Simulation summary

1. ScPdGa (#189): BEEF-vdW volume 17.7 Å^3/atom
2. Ba2N2Br (#15), uniaxial [100] strain of -1.6%: HISS volume 24.7 Å^3/atom
3. V2FePd8 (#12): DFT-r2SCAN volume 14.5 Å^3/atom
4. fluorite CaF2, initial space group: Immm: PBEsol+D3 volume 13.1 Å^3/atom; vs experiment: volume = 13.59 Å³/atom (298 K, diffraction)
5. Rn (P63/mmc): vdW-DF3-opt2 volume 62.5 Å^3/atom
6. Cs2BeHfTe4 (Fddd): r²SCAN+rVV10 volume 40.2 Å^3/atom
7. Sc2RuCd2 (#139): r²SCAN+SOC volume 19.5 Å^3/atom
8. ScW2AlB4 (#194): DFT-r2SCAN volume 10.9 Å^3/atom
9. HfPtAuCu (#119): DFT-PBEsol volume 15.7 Å^3/atom
10. Sn5S2Se2Te (#160), (10-10) plane strained biaxially by +1.6%: DFT-PBEsol volume 26.5 Å^3/atom
11. CuNiSe4 (P21/c): DFT-r2SCAN volume 18.6 Å^3/atom
12. MnAlO3 (#2): r²SCAN+U volume 9.4 Å^3/atom